formula  space group  system  measured  method  remark  result
NaCl-type BaS  -  -  zone-centre LO phonon = 230 cm⁻¹ (NaCl type)  r²SCAN+rVV10 and r²SCAN  -  wavenumber of the most intense infrared band 152 1/cm; IR intensity of the most intense mode 739 km/mol; sum of IR intensities 739 km/mol; largest ω_LO among the polar modes 258 1/cm
antifluorite Mg2Sn  Fm-3m  holes  -  r²SCAN + spin-orbit coupling  The undoped crystal's own electrons and holes change the coefficient by 10 μV/K or more up to 10¹⁹ per cm³ at 300 K, up to 10²⁰ at 600 K and up to 10²⁰ at 900 K, and the second set's often at heavier doping and lower temperature too. Those values, of which some even have their sign reversed, hang on the gap, and on giving electrons and holes the same relaxation time. r2SCAN usually makes a gap too narrow. HSE06 gives these bands a gap of 0.03 eV  maximum PF/τ at 300 K with a Seebeck coefficient of at least 100 μV/K in magnitude 6.1 ×10¹⁰ W/(m K² s); maximum PF/τ at 600 K with a Seebeck coefficient of at least 100 μV/K in magnitude 24 ×10¹⁰ W/(m K² s); maximum PF/τ at 900 K with a Seebeck coefficient of at least 100 μV/K in magnitude 51 ×10¹⁰ W/(m K² s)
W3MoS8  P-6m2  -  Mo0.25W0.75S2 (alloy, P63/mmc): band gap = 2.27 eV (1 layer, 300 K, scanning tunnelling spectroscopy)  rVV10  -  calculated minimum direct energy gap 1.360 eV
Fe₂Co₁₃  C2/m  -  -  r²SCAN  -  magnetization M 2.04 μB per atom
FeCoB  Pnma  -  -  r²SCAN  -  V_zz at the B nucleus 0.48 ×10²¹ V/m²; quadrupole asymmetry parameter for boron 0.40; B quadrupolar coupling constant C_Q (absolute value) 0.472 MHz; maximum boron nuclear quadrupole resonance (NQR) frequency 0.242 MHz
NdMg₂ (110) on top of α-W (110)  -  -  -  r²SCAN+rVV10  -  work per unit area to separate the interface into two free surfaces 3.00 J/m^2; shortest interatomic distance across the interface 2.85 Å; contact potential -1.76 eV
ScNi3Ga2  P6/mmm  -  -  r²SCAN  -  wavelength of the reflectance dip 460 nm; R_min at the reflectivity dip 39 %
C₃₃H₂₀  I4̄  -  -  r²SCAN + spin-orbit coupling  -  SOC-induced valence-band spin splitting 0.00 meV; SOC-induced conduction-band spin splitting 0.00 meV
Tl₄Y₃PuSe₈  R3̄m  -  -  r²SCAN+rVV10 shifted to the HSE06 gap  -  calculated absorption onset relative to the band gap 0.90 eV; direct absorption onset at α = 10 μm⁻¹ 3.44 eV; direct optical absorption coefficient α at λ = 589 nm 0.10 per μm; η_max of an ideal 0.5 μm thick solar cell (direct transitions only) 9.4 %
VCo₂Pt₂  Cmcm  -  -  r²SCAN + spin-orbit coupling  -  V orbital magnetic moment (spin quantization axis along c) 0.000 μB; orbital moment μ_L of V for spins parallel to the a axis 0.011 μB
orthorhombic AgInS₂  -  mobile holes (h⁺)  -  r²SCAN + spin-orbit coupling  The undoped crystal's own electrons and holes change the coefficient by 10 μV/K or more up to 10¹⁸ per cm³ at 900 K, and the second set's often at heavier doping and lower temperature too. Those values hang on the gap, and on giving electrons and holes the same relaxation time. r2SCAN usually makes a gap too narrow. HSE06 gives these bands a gap of 1.61 eV  absolute Seebeck coefficient S(T = 600 K) at doping level N = 1e+18 cm⁻³ 675 μV/K; absolute Seebeck coefficient S(T = 600 K) at doping level N = 1e+19 cm⁻³ 478 μV/K; absolute Seebeck coefficient S(T = 600 K) at doping level N = 1e+20 cm⁻³ 288 μV/K; absolute Seebeck coefficient S(T = 600 K) at doping level N = 1e+21 cm⁻³ 126 μV/K
KLiSnS₂  C2/m  under 4 GPa  -  HSE06  -  calculated bandgap 2.61 eV
MgRu5Si4  P4/mmm  -  -  r²SCAN  -  mass density 8.30 g/cm3
KMgCrTe₃  P2₁/m  -  -  r²SCAN+rVV10  -  average atomic basin volume of potassium from Bader analysis 22.9 Å³; average atomic basin volume of magnesium from Bader analysis 6.8 Å³; average atomic basin volume of chromium from Bader analysis 13.3 Å³; average atomic basin volume of tellurium from Bader analysis 46.7 Å³
ZnAlAsS  R3m  300 K  -  r²SCAN  -  phonon frequency below which 50% of the heat is carried for a grain size of 100 nm 78 1/cm; phonon frequency below which 90% of the heat is carried for a grain size of 100 nm 141 1/cm
SrZr(AsO4)2  P-3m1  -  -  r²SCAN  -  m*_DOS (electrons) 0.93 m_e; N_C (300 K) 2.2e+19 per cm³; energy separation to the next conduction band 0.75 eV; hole effective mass 5.1 m_e; m*_DOS,h 5.9 m_e; effective density of states in the valence band at 300 K 3.6e+20 per cm³